DFT results

r2SCAN run on GeSi2O6 [P32] finished: density = 3.20 g/cm^3, formation energy with respect to competing phases = 28 meV atom⁻¹, cohesive energy = 5.95 eV atom⁻¹
r²SCAN+U run on Mn3Hg2O8 [C2/m], at 300 K finished: median heat-carrier MFP = 24 nm, median vg of heat-carrying phonons = 2.5 km s⁻¹, κ-weighted median phonon relaxation time = 11 ps
r2SCAN run on LaAg2Zn [Cmcm] finished: minimum Ag–Zn interatomic distance = 2.62 Å, minimum La–Zn interatomic distance = 3.28 Å
PBEsol run on Ti2HfZn3N6 [C2/m] finished: lowest Γ-point phonon frequency excluding acoustic modes (imaginary reported as negative) = -102.6 cm-1
PET-OMat-S (machine-learned potential) run on GeS2 [I-42d] finished: formation energy = -0.3 eV atom⁻¹; vs measured: GeS2 (P21/c): formation enthalpy = -125 kJ/mol (at 298 K, by fluorine bomb calorimetry)
HSE06 run on stibiotantalite (TaSbO4) finished: calculated lowest direct bandgap = 4.18 eV, density = 7.43 g/cm^3; vs measured: band gap = 3.7 eV (powder, diffuse reflectance), density = 7.5 g/cm³ (stibiotantalite)
r2SCAN run on Pb3Sn2Si3 [Cmm2] finished: lattice parameter a = 8.772 Å, unit-cell parameter b = 8.869 Å, lattice parameter c = 6.367 Å, density = 6.324 g/cm^3, mean nearest-neighbour (NN) spacing = 2.596 Å, shortest Si nearest-neighbour distance = 2.446 Å
SOGGA run on ZnIrLa [P-6m2] (remark: without LO-TO splitting) finished: highest Γ-point phonon frequency = 227 cm-1
r2SCAN run on Sc2Ba3O5S [P4/mmm] finished: mean on-site force constant Φii of Ba = 100 N/m, mean on-site force constant Φii of Sc = 277 N/m, mean on-site force constant Φii of O = 146 N/m, mean on-site force constant Φii of S = 48 N/m
r²SCAN+rVV10 run on SnMgCu2Te4 [P-42m], at 300 K finished: cubic-to-harmonic force ratio in percent at classical thermal displacements = 23, four-phonon scattering as a percentage of all scattering of heat-carrying phonons = 20, percentage of κ_lat carried by phonon coherences = 1
vdW-DF2 run on Al4ZnAg3Sr2 [C222], gold-on-silver substitution (4-fold site), 1 in 9 finished: DOS within ~0.4 eV of EF = 0.474 states/eV per atom
r2SCAN run on InMnV6 [Pm-3] finished: D(EF) = 0.60 per eV per atom
r²SCAN+D3(BJ) run on C7H5Br2NO2 [P-1], at 1 GPa finished: directionally averaged hole effective mass (harmonic mean) = 2.452 mₑ
r²SCAN+rVV10 run on CsBrF [I4/mmm] finished: n-type DOS effective mass = 2.0 mₑ, 300 K effective density of conduction-band states NC = 7.2e+19 per cm³, CB1–CB2 separation = 2.48 eV, hole effective mass mp* = 3.1 mₑ, mh* (DOS) = 9.5 mₑ, 300 K effective density of valence-band states NV = 7.3e+20 per cm³
r2SCAN run on Zn3Ni4Ti2 [C2/m] finished: mean Ti Bader volume = 9.6 Å3, mean Ni Bader volume = 13.6 Å3, mean Zn Bader volume = 12.7 Å3
r2SCAN run on AlCo2Sc3 [Fd-3m] finished: maximum local moment m_max = 1.23 μB, Js = 0.00 T, magnitude of the spin polarisation P at the Fermi energy = 0.00 %, energy gain of the FM state over the most stable alternative spin configuration = -21 meV per magnetic atom